| Crystal | Space group | Case | lab value | Theory | Remark | Volume [Å³/atom] |
|---|---|---|---|---|---|---|
| InGa2AlAs4 | Amm2 | ε_[100] = -2%, uniaxial | - | HSE | - | 24.0 |
| RhMnNi2Se8 | C2/m | at 4 GPa | - | r²SCAN+rVV10 | not the ground state | 17.9 |
| Li2TlInI4 | P2/m | - | - | r²SCAN | - | 34.7 |
| BaMg2Sb2 | P-3m1 | - | volume = 31.92 Å³/atom (diffraction) | r²SCAN | - | 32.6 |
| Sc8Cu2In | C2/m | - | - | r²SCAN | - | 21.5 |
| ScAl2N3 | P-6m2 | +0.75% uniaxial strain along [1-100] | - | MACE-MPA-0 (machine-learned potential) | - | 11.1 |
| W2Mo2Ni | P1 | (001) biaxial strain, ε = -0.75% | - | r²SCAN | - | 14.9 |
| CaIn2 | P63/mmc | - | - | r²SCAN | - | 27.0 |